Calculated properties

Compound; Symmetry; Case; Theory; Remark; Result; experimental value
LiCdIrH6; F-43m; -; RPA@r²SCAN; -; enthalpy of formation -0.19 eV per atom; -
WRhP2; P6_3/mmc; -; r2SCAN; -; "optical dielectric constant (real part, 633 nm) 9.4; imaginary part of the dielectric constant at a wavelength of 633 nm 17"; -
ordered Ta0.875Nb0.125; C2/m; -; r2SCAN; -; "D_calc 15.61 g/cc; avg. NN distance rNN 2.845 angstrom; lattice parameter a 9.913 angstrom; cell length b 4.684 angstrom; c 6.606 angstrom; conventional-cell β 109.4 deg"; -
ZrSnSe4(10-14); P-3m1; -; r²SCAN+rVV10; -; surface energy per unit area 0.49 J m-2; -
Ba2ZnBi2; Ibam; 300 K; r²SCAN+rVV10; -; "50% quantile of the κL-weighted phonon frequency distribution 30 cm⁻¹; 90% quantile of the κL-weighted phonon frequency distribution 63 cm⁻¹"; -
Hf2SnC; R-3m; -; r2SCAN; -; ρλ product along the least favorable axis 29.5 ×10⁻¹⁶ Ω m²; -
Li2HgBr4; I-42m; at 0.5 GPa; WC; -; theoretical VBM–CBM gap 2.23 eV; -
alpha-tetraarsenic tetrasulfide(101); -; -; r²SCAN+rVV10; -; surface energy per unit area 0.21 J m-2; -
Zr2Rh3Pt3; Pmmm; -; r2SCAN; -; electronic density of states at the Fermi level N(EF) 0.73 per eV per atom; -
Cu2CdSiSe2S2; Fmm2; -; r2SCAN; signs depend on the cell's orientation; "piezoelectric tensor component e15 -0.21 C m⁻²; piezoelectric tensor component e24 0.28 C m⁻²; piezoelectric tensor component e31 -0.05 C m⁻²; piezoelectric tensor component e32 0.23 C m⁻²; piezoelectric tensor component e33 0.16 C m⁻²"; -
amorphous Ti0.6Zr0.4O2 on 4H-SiC; -; -; r2SCAN; a learned potential made the glass; "volumetric mass density of the gate dielectric 4.085 g/cc; optical dielectric constant of the insulator 4.584"; -
LaY3In2; Pmc2_1; -; r2SCAN; -; "⟨q_Bader⟩(La) 0.74 e; ⟨q_Bader⟩(Y) 1.26 e; ⟨q_Bader⟩(In) -2.25 e"; -
zinc telluride; P6_422; -; GW (G0W0@r²SCAN); -; theoretical VBM–CBM gap 1.40 eV; ZnTe (F-43m): band gap = 2.39 eV (2 K)
vacancy-ordered double perovskite Cs2NbCl6; -; -; r²SCAN+rVV10; -; "formation energy relative to the convex hull 0.0 meV atom⁻¹; energy of cohesion 3.86 eV per atom; D_calc 3.55 g/cc"; -
U2Ni2In; P4/mbm; -; r2SCAN; -; ρλ product along the least favorable axis 38.3 ×10⁻¹⁶ Ω m²; -
a-Si–N–H (64 at.% Si, 31 at.% N and 5 at.% H, density 2.608 g/cm³); -; -; r²SCAN+rVV10; "a learned potential made the glass; this method failed its lab check; its conductivities tend to be low"; "harmonic (Allen-Feldman) thermal conductivity at 100 K 0.425 W m⁻¹ K⁻¹; harmonic (Allen-Feldman) thermal conductivity at 150 K 0.610 W m⁻¹ K⁻¹; harmonic (Allen-Feldman) thermal conductivity at 200 K 0.730 W m⁻¹ K⁻¹; harmonic (Allen-Feldman) thermal conductivity at 250 K 0.808 W m⁻¹ K⁻¹; harmonic (Allen-Feldman) thermal conductivity at 400 K 0.924 W m⁻¹ K⁻¹; harmonic (Allen-Feldman) thermal conductivity at 500 K 0.958 W m⁻¹ K⁻¹"; -